Calculated properties

At the DFT-r2SCAN level, Na3CuH4 [Pmn21] shows an electron density-of-states effective mass of 1.1 m₀, an effective density of states in the conduction band at room temperature of 2.9e+19 per cm³, an energy difference between the first and second conduction bands of 0.51 eV, an effective mass (holes) of 1.6 m₀, a hole DOS effective mass of 2.5 m₀ and a valence band effective density of states Nv at room temperature of 1e+20 per cm³.
At the r2SCAN with spin–orbit coupling level, Li2TlLaBr6 [R3] shows a valence-band spin splitting Δv of 12 meV, a magnitude of the conduction-band spin splitting of 10 meV and a spin-splitting coefficient α for conduction electrons of 0.06 eV Å.
According to r2SCAN shifted to the HSE06 gap, hexagonal La(OH)3 has a photon energy at which the direct absorption coefficient reaches 1 μm⁻¹ of 5.46 eV, a calculated E_onset − Eg of 0.06 eV, a photon energy at which the direct absorption coefficient reaches 10 μm⁻¹ of 6.81 eV, a linear absorption coefficient (direct transitions, 589 nm) of 0.00 per μm and a limiting efficiency of a 0.5-micrometre-thick solar cell based on the direct absorption spectrum of 0.0 %.
At the DFT-r2SCAN level, the (11-22) face of Y5MgIn3 [P63/mcm] shows a surface formation energy of 1.10 J m⁻².
According to r2SCAN+rVV10, Sb [Imm2] has an elastic stiffness C11 of 71.9 GPa, an elastic stiffness C12 of 25.6 GPa, an elastic stiffness C13 of 1.5 GPa, an elastic stiffness C22 of 34.5 GPa, an elastic stiffness C23 of 9.9 GPa and an elastic stiffness C33 of 46.8 GPa.
At the ωB97X level, CuAgB2Se4 [I-4] shows a calculated band gap Eg of 7.04 eV.
According to HSE06 with spin–orbit coupling, electrons in the conduction band of Ag2PdCl4 [Cmce] has a maximum S²σ/τ at room temperature of 9.2 ×10¹⁰ W/(m K² s), a maximum S²σ/τ at 600 K of 9.1 ×10¹⁰ W/(m K² s) and a maximum S²σ/τ at 900 K of 7.2 ×10¹⁰ W/(m K² s).
According to r2SCAN with spin–orbit coupling, BaCaMgAs2 [Cmc21] (remark: The undoped crystal's own electrons and holes change the coefficient by 10 μV/K or more up to 10¹⁸ per cm³ at 900 K, and the second set's often at heavier doping and lower temperature too. Those values hang on the gap, and on giving electrons and holes the same relaxation time. r2SCAN usually makes a gap too narrow. HSE06 gives these bands a gap of 1.19 eV) has an undoped conductivity σ divided by scattering time τ at 600 K of 0.00031 ×10¹⁸ per Ω m s and an undoped conductivity σ divided by scattering time τ at 900 K of 0.013 ×10¹⁸ per Ω m s.
At the DFT-r2SCAN level, a statistically disordered mixed crystal of Sc0.75Hf0.25Al3 [Pm-3m] shows a ΔHf of -0.47 eV/atom.
According to r2SCAN+rVV10, BaSrZnWO6 [F-43m] has a shear modulus of elasticity of 71 GPa and an E of 185 GPa.
According to PET-OMAD-S (machine-learned potential), zinc-blende ZnS [F-43m] has a cell volume per atom of 19.2 Å³/atom. In the lab, it shows a volume of 19.09 Å³/atom (diffraction).
According to r2SCAN with spin–orbit coupling, RbAu [Pm-3m] has a r²SCAN bandgap including SOC of 0.50 eV.
According to DFT-HSE06, (212)-oriented NiGe contact on (001)-oriented germanium, with aluminum substituted for germanium at the interface (incorporated dose: 1.55x10^14 at/cm2) (remark: the contact is strongly strained; an idealized interface; the same calculation in r2SCAN failed its lab check) has a segregation energy relative to bulk germanium of -1.09 eV, a dopant energy at the interface relative to that in bulk NiGe of -0.14 eV and a transfer energy from bulk Ge to bulk NiGe of -0.95 eV.
At the DFT-HSE06 level, Fr2Pt3Te4 [Fmmm] shows a calculated Eg^dir of 1.95 eV, a calculated energy gap including spin-orbit interaction of 1.62 eV and a calculated minimum direct band gap with spin-orbit coupling of 1.89 eV.
According to DFT-r2SCAN, the (100) face of TiPd7 [I4/mmm] (3.9 Å thick) has a mean nearest-neighbour distance of 2.551 Å, a slab thickness between the outermost nuclei of 3.075 Å and a shortest interatomic distance of 2.438 Å.
According to DFT-HSE06, BeGeN2 [Pna21] has a lattice thermal conductivity along the most conductive direction at room temperature from the Boltzmann transport equation with HSE06 of 72.25 W/m·K.